Simulation summary

hexagonal GeSe (space group P6_3mc) was studied in HSEsol, of the electrons alone, at long wavelengths, where its birefringence equals 0.933 and its refractive index equals 2.485. Experiment gives GeSe (Pnma) a refractive index of 4.25 (at 589 nm).
Within r2SCAN+rVV10, a film of Cmcm Pd3S (001) on R-3m Bi2GeTe4 (0001) is found to have a shortest distance across of 2.58 Å.
tetragonal Y2Rh5P2 (space group P4/mmm) was studied in PBEsol+DMFT, where its largest lasting moment of a d shell in the paramagnet equals 0.085 μB, its largest instantaneous moment of a d shell equals 1.201 μB and its mass enhancement of the quasiparticles equals 1.109.
Within DFT-HSE06, Pm on Hg's site in HgZnSe2 (space group Pna21) (remark: 4f levels left out) is found to have a transition level above valence band (+1/0) of 1.07 eV and a transition level below conduction band (+1/0) of 0.00 eV.
rhombohedral GaS (space group R-3m) was studied in TASK, where its calculated band gap equals 2.82 eV. Experiment gives GaS (3-layer polytype, R-3m) a band gap of 2.55 eV (film, room-temperature photoluminescence).
orthorhombic Sc7Pt2S2 (space group Imm2) was studied in DFT-r2SCAN, where its calculated band gap equals 0.00 eV.
Within r2SCAN+rVV10, tetragonal La4Cu3Bi8 (space group P-4m2) is found to have a states at the Fermi level per eV per atom of its element (La 5d) of 0.28, a states at the Fermi level per eV per atom of its element (La 4f) of 0.10, a states at the Fermi level per eV per atom of its element (Cu 3d) of 0.097, a states at the Fermi level per eV per atom of its element (Bi 6s) of 0.023 and a states at the Fermi level per eV per atom of its element (Bi 6p) of 0.40.
a film of C2/c Pd5B2 (11-1) on P2_1/m ZrTe3 (001) was studied in r2SCAN+rVV10, where its work of separation equals 1.18 J/m², its shortest distance across equals 2.60 Å and its contact potential equals -0.20 eV.
Within RPA+ on r2SCAN's orbitals, Al interstitial migration in zircon-type ZrSiO4 (3+ charge state) (remark: this method missed its lab check) is found to have a migration barrier (along [0 0 1]) of 0.53 eV.
Nb0.54Ta0.46O2.5 glass was studied in r2SCAN+rVV10 (remark: a learned potential made the glass), where its density equals 5.726 g/cm³, its Young's modulus equals 80.994 GPa, its mean coordination of the cations equals 5.661, its mean bond length equals 1.958 Å and its formation energy equals -2.923 eV/atom.
Within MS2, hexagonal CuIn (space group P6_3/mmc) (remark: doubtful: it includes the strain energy of another functional's geometry) is found to have an energy of formation of 0.02 eV per atom.
Within r2SCAN with HSE06 band edges, interstitial S in SrSc2S4 (space group Pnma) (in the growth that favours it most) (remark: further charges may be stable) is found to have a formation energy with Fermi level at valence band top (charge 0) of 1.45 eV, a formation energy with Fermi level at valence band top (charge -1) of 3.73 eV and a formation energy with Fermi level at valence band top (charge -2) of 5.57 eV.
orthorhombic ScCu2Au (space group Pmmn) was studied in DFT-r2SCAN (remark: metallic, and in good metals electrons carry most of the heat), where its bulk over shear modulus equals 3.96, its longitudinal sound speed equals 4.10 km/s, its transverse sound speed equals 1.78 km/s, its mean sound speed equals 2.01 km/s, its Debye temperature equals 242 K and its minimum lattice thermal conductivity equals 0.69 W/(m K).
Within r2SCAN+rVV10, tetragonal CaSb2P (space group P4mm) is found to have a unscreened plasma energy of free electrons of 4.72 eV, a least unscreened plasma energy over polarisations of 1.27 eV, a lowest plasmon of 15.09 eV, a sunlight absorbed by an opaque piece of 50 %, a daylight through a 10 nm film of 42 % and a width of hyperbolic range of 1.01 eV.
cubic ordered CdTe0.75Se0.25 (space group P-43m) was studied in r2SCAN+rVV10, where its density equals 5.74 g/cm³, its energy above competing phases equals 11 meV/atom and its cohesive energy equals 2.50 eV/atom.
Within BEEF-vdW, a neutral Sc vacancy (site 1 of 7) in orthorhombic ordered Sc7Hf0.5Ti0.5 (space group Amm2) (supercell of 32 atoms) is found to have a density of states within about 0.4 eV of the Fermi level of 1.651 states/eV per atom.
Within PET-OMAD-S (machine-learned potential), tetragonal Zr2TiPt (space group P4/mmm) (lattice parameters set to Zr2TiNi values) is found to have a lowest optical phonon at the zone centre (negative if imaginary) of 118.0 cm⁻¹.
An interstitial H atom in tetragonal Cs2Ag2TiTe4 (space group P4_2/mcm) was studied in the study of a defect (r2SCAN+rVV10, against HSE06's band edges), where its defect's formation energy in mid-gap, under the growth that favours it equals 1.91 eV.
cubic Y4Ga6Al7 (space group Im-3m) was studied in DFT-r2SCAN, where its elastic constant (C11) equals 113 GPa, its elastic constant (C12) equals 62.2 GPa and its elastic constant (C44) equals 44.1 GPa.
monoclinic Sr3ZnIrO6 (space group C2/c) was studied in DFT-r2SCAN, where its shear modulus equals 50.5 GPa, its Young's modulus equals 133 GPa, its Poisson ratio equals 0.31, its density equals 6.83 g/cm³, its hydrostatic bulk modulus equals 118 GPa and its universal anisotropy index equals 0.58.
tetragonal Ba2SrIn2O6 (space group I4/mmm) was studied in DFT-r2SCAN (remark: without LO-TO splitting), where its top optical phonon equals 567 cm⁻¹.
Si on the B site in monoclinic Sn5(BF4)F9 (space group P2_1/c) (at the allowed chemical potentials that minimize its formation energy) was studied in r2SCAN+rVV10 with HSE06 band edges (remark: further charges may be stable), where its formation energy with Fermi level at valence band top (charge +1) equals -1.36 eV.
Within DFT-r2SCAN, amorphous HfO2 with a Zr3Mo metal gate (remark: a learned potential made the glass; this method failed a lab check: effective work function on HfO₂) is found to have an effective work function of 3.531 eV.
Within MVS, tetragonal ScAlAs2S8 (space group P-4) is found to have a mean electron mass of 0.76 electron masses.